- B2FeNiO6 (space group R-3): r2SCAN+U reflectance at 450 nm 15 %, reflectance at 550 nm 10 %, reflectance at 633 nm 10 %, reflectance at 650 nm 10 %
- NRhZr6 (space group P-1): r2SCAN real dielectric function ε1(633 nm) 0.75, imaginary part of the dielectric function at 633 nm 24
- Pd6SbTe2 (space group I4mm): r2SCAN real dielectric function ε1(633 nm) -8.3, imaginary part of the dielectric function at 633 nm 17
- Ag2BeSe4Sn (space group I-42m), at 300 K: r2SCAN+rVV10 lattice thermal conductivity along the a axis 1.0 W/m·K, κph ∥ b 1.0 W/m·K, κL,c 0.66 W/m·K
- CuPd2Sc3 (space group P-3m1): r2SCAN real dielectric function ε1(633 nm) -4.9, imaginary part of the dielectric function at 633 nm 5.8
- NbO3Tl (space group R-3): r2SCAN+rVV10 conduction-band density-of-states effective mass 4.7 m_0, conduction-band effective DOS at 300 K 2.6e+20 cm^-3, energy separation between the two lowest conduction bands 0.19 eV, hole effective mass mp* 0.80 m_0, hole DOS effective mass 0.88 m_0, hole effective density of states (Nv) at 300 K 2.1e+19 cm^-3
- SrPtBi (space group P-6m2): r2SCAN+rVV10 spectral position of the reflectivity minimum 640 nm, minimum reflectance of the dip 32 %
- Ti3Ta2Co2 (space group C2/m): r2SCAN Drude plasma frequency 2.71 eV, root-mean-square Fermi velocity 2.70 ×10⁵ m/s, ρλ 19.6 ×10⁻¹⁶ Ω m², minimum plasma frequency 2.08 eV, plasma frequency along the direction where it is highest 3.19 eV, figure of merit ρλ along the optimal transport axis 14.9 ×10⁻¹⁶ Ω m²
- NaAlSe2 (space group I-42d), +1.6% uniaxial strain along [110]: SCAN+rVV10 directional harmonic mean hole mass ⟨1/mh*⟩⁻¹ 0.634 m_0
- Nb3Se2 (space group I4/mmm): r2SCAN electron–phonon coupling constant λ 0.40, partial λ of the lowest three phonon branches relative to λ_tot 30 %, SC transition temperature (Tc) 0.34 K, anisotropic Tc 0.45 K, superconducting transition temperature from the McMillan formula 0.39 K, superconducting transition temperature from the Allen–Dynes formula 0.40 K
- Ba2OTe (space group P4/nmm): r2SCAN mean atomic volume 32.4 Å^3/atom; vs measured: volume = 31.49 Å³/atom (200 K, diffraction)
- YV6Ge6 (space group P6/mmm): r2SCAN phonon energy at 50% accumulation of the 77 K electrical resistivity 16 meV
- Li6O7Sn2 (space group P-1): r2SCAN calculated VBM–CBM gap 3.58 eV
- In4La15Sn (space group P4/mmm): r2SCAN site-resolved magnetic moment (Sn) -0.04 Bohr magnetons
- Cu2Se4W (space group I-42m): HSE06 calculated Eg^dir 2.18 eV
- Cu6Ru6Nb3Ir (space group P3m1): LDA N(E) within ~0.4 eV of EF 0.683 states/eV per atom
- Al2Ba3Cu4 (space group C2/m): r2SCAN real dielectric function ε1(633 nm) -5.6, imaginary part of the dielectric function at 633 nm 12
- Cl8Li2SnU (space group P-1): r2SCAN+U mean atomic volume 28.4 Å^3/atom
- As4LaPaSr2 (space group P2/m): r2SCAN+rVV10 effective hole mass 15° away from the [101] direction 0.25 m_0, b-axis hole effective mass 0.72 m_0, effective hole mass 15° away from the [10−1] direction 1.4 m_0
- Ba2SiS4 (space group P21/c): r2SCAN+rVV10 Vzz at the Si nucleus -0.67 ×10²¹ V/m², EFG asymmetry (Si) 0.57
- Ga4PtRhSr2 (space group Amm2): r2SCAN shear modulus of elasticity 28.2 GPa, Young modulus 73.5 GPa, Poisson's coefficient ν 0.30, D_calc 7.26 g/cm3, bulk modulus of elasticity 59.6 GPa, universal anisotropic index 1.1
- C14H19N7 (space group P-1): r2SCAN+rVV10 electron effective mass 7.10 m_0
- BaPb3Pd (space group I4mm): BEEF-vdW (remark: doubtful) N(E) within ~0.2 eV of EF 0.418 states/eV per atom
- Mg3SnTe4 (space group R-3m): r2SCAN+rVV10 (remark: doubtful: the gap is so narrow that the bands may be crossed or inverted) calculated Eg (direct) 1.507 eV
- amorphous Ti0.7Ga0.3O1.85 on Ge: dielectric-dependent PBE0 (remark: a learned potential made the glass; this method failed its lab check) calculated electronic band gap of the insulating layer 5.020 eV
- ReSTe (space group F-43m), electrons: HSE06+SOC Seebeck coefficient (1e+18 cm⁻³ doping, 600 K) -17 μV K⁻¹, Seebeck coefficient (1e+19 cm⁻³ doping, 600 K) -386 μV K⁻¹, Seebeck coefficient (1e+20 cm⁻³ doping, 600 K) -229 μV K⁻¹, Seebeck coefficient (1e+21 cm⁻³ doping, 600 K) -103 μV K⁻¹
- At2Pb, sheet, two layers, turned 180°, At over a deeper At: r2SCAN+rVV10 E_vac − E_VBM 6.00 eV
- glassy Ge14Te73Se13: r2SCAN+rVV10 (remark: a learned potential made the glass) material density 5.402 g/cm3, Young modulus 19.528 GPa, CN_avg 2.420, average nearest-neighbor bond length 2.692 angstrom, formation energy 0.049 eV atom⁻¹
- AlPSi (space group R3m), +0.75% biaxial strain in the (11-20) plane: r2SCAN mean atomic volume 20.7 Å^3/atom
- As2CdSr2 (space group Cmc21): r2SCAN+SOC (remark: The undoped crystal's own electrons and holes change the coefficient by 10 μV/K or more up to 10¹⁸ per cm³ at 900 K, and the second set's often at heavier doping and lower temperature too. Those values hang on the gap, and on giving electrons and holes the same relaxation time. r2SCAN usually makes a gap too narrow. HSE06 gives these bands a gap of 1.19 eV) intrinsic Seebeck coefficient at 600 K with DOS scattering -807 μV K⁻¹, intrinsic Seebeck coefficient at 900 K with DOS scattering -547 μV K⁻¹
- C3PbSi3Sn (space group Pm): HLE17 N(E) within ~0.2 eV of EF 0.309 states/eV per atom
- C4S2Sc8SeTe (space group Imm2): PBEsol ΔHf -1.24 eV atom⁻¹